{"compound": "Ir2 Si2 Sn1", "space_group": "I4/mmm", "method": "r2SCAN", "average volume per atom [A^3/atom]": 16.4}
{"compound": "Mn1 Mo1 Nb1 V1", "space_group": "P42/mmc", "method": "r2SCAN", "remark": "doubtful: a missing or small moment may come from starting with too little spin, or none", "average volume per atom [A^3/atom]": 14.3}
{"compound": "YMgNiZn", "space_group": "F-43m", "method": "r2SCAN", "average volume per atom [A^3/atom]": 18.1}
{"compound": "double perovskite Ba2MoNiO6", "method": "CHGNet 0.3.0 (machine-learned potential)", "remark": "not the ground state", "average volume per atom [A^3/atom]": 13.7, "measured": "volume 13.03 Å³/atom (diffraction)"}
{"compound": "Mg9 Pd4 Sc11", "space_group": "Cmmm", "method": "r2SCAN", "average volume per atom [A^3/atom]": 21.6}
{"compound": "Al2 B1 P1 Sb2", "space_group": "Imm2", "method": "PET-OMat-S (machine-learned potential)", "average volume per atom [A^3/atom]": 22.7}
{"compound": "Co3 Ga4 Mn1", "space_group": "P4/mmm", "system": "uniaxial [001] strain of +3%", "method": "HISS", "average volume per atom [A^3/atom]": 13.6}
{"compound": "TiCoNi6", "space_group": "P4/mmm", "method": "LDA", "average volume per atom [A^3/atom]": 10.5}
{"compound": "Cd1 Ga4 Sb4 Se1", "space_group": "R3m", "system": "(0001) plane strained biaxially by +1.6%", "method": "HSE06", "average volume per atom [A^3/atom]": 29.6}
{"compound": "Cu9 Zr1", "space_group": "C2/m", "method": "r2SCAN", "average volume per atom [A^3/atom]": 12.6}
{"compound": "Ni5 Pt2", "space_group": "C2/m", "method": "r2SCAN", "average volume per atom [A^3/atom]": 12.1}
{"compound": "In1 Sb2 Zr6", "space_group": "P-62m", "method": "r2SCAN", "average volume per atom [A^3/atom]": 22.9}
{"compound": "Ca1 Mn2 N1 P1", "space_group": "Cmcm", "method": "PET-OMat-S (machine-learned potential)", "average volume per atom [A^3/atom]": 12.9}
{"compound": "Mg1 Si1 Zr1", "space_group": "P-6m2", "method": "HISS", "average volume per atom [A^3/atom]": 18.2}
{"compound": "Ag1 F5 Rb2", "space_group": "P4/mmm", "system": "uniaxial [100] strain of -1%", "method": "r2SCAN", "average volume per atom [A^3/atom]": 19.4}
{"compound": "Ag3 Ti5", "space_group": "P4/mmm", "method": "HSE06", "remark": "doubtful", "average volume per atom [A^3/atom]": 17.2}
{"compound": "Ti5NbC3", "space_group": "C2/m", "method": "PBEsol", "average volume per atom [A^3/atom]": 13.1}
{"compound": "cubic BaZrO3", "space_group": "Pm-3m", "method": "r2SCAN+rVV10", "average volume per atom [A^3/atom]": 14.8, "measured": "volume 14.73 Å³/atom (diffraction)"}
{"compound": "Br6 In1 K2 Rb3", "space_group": "C2/m", "method": "r2SCAN+rVV10", "average volume per atom [A^3/atom]": 37.6}
{"compound": "Au3 Ga4 Pd1 Sr2", "space_group": "P-4m2", "method": "r2SCAN", "average volume per atom [A^3/atom]": 21.0}
{"compound": "Ag3 Au1 Se2", "space_group": "R-3m", "method": "MS1", "average volume per atom [A^3/atom]": 29.1, "measured": "Ag3 Au1 Se2 (I4132): volume 20.52 Å³/atom (diffraction)"}
{"compound": "Ge2 Se4 V1", "space_group": "R-3m", "method": "r2SCAN+rVV10", "average volume per atom [A^3/atom]": 22.0}
{"compound": "Al1 Co3 O6", "space_group": "R3", "method": "r2SCAN", "average volume per atom [A^3/atom]": 8.5}
{"compound": "O9 Te4", "space_group": "P-3", "method": "HSE06+D3", "average volume per atom [A^3/atom]": 14.7, "measured": "O9 Te4 (R-3): volume 13.97 Å³/atom (diffraction)"}
{"compound": "C4H9NO4S", "space_group": "Pc", "method": "r2SCAN+D3(BJ)", "average volume per atom [A^3/atom]": 9.3, "measured": "volume 9.66 Å³/atom (133 K, diffraction)"}
{"compound": "Ca7 Cl12 Se1", "space_group": "R-3", "method": "r2SCAN+rVV10", "average volume per atom [A^3/atom]": 29.0}
{"compound": "Si2MoWO10", "space_group": "P-1", "method": "B1WC", "average volume per atom [A^3/atom]": 12.7}
{"compound": "Cd3 O4 Sr1", "space_group": "Imm2", "method": "r2SCAN", "average volume per atom [A^3/atom]": 16.4}
{"compound": "Ge2 P1 Si9 Zr6", "space_group": "P-1", "method": "r2SCAN", "average volume per atom [A^3/atom]": 17.0}
{"compound": "LiSrAlF6", "space_group": "P-31c", "method": "r2SCANh", "average volume per atom [A^3/atom]": 12.6}
{"compound": "Ag1 Cu1 Sc2 Se4", "space_group": "Cm", "system": "at a pressure of 6 GPa", "method": "LDA", "average volume per atom [A^3/atom]": 19.0}
{"compound": "Ta2RuPt", "space_group": "P4/mmm", "method": "r2SCAN", "average volume per atom [A^3/atom]": 15.9}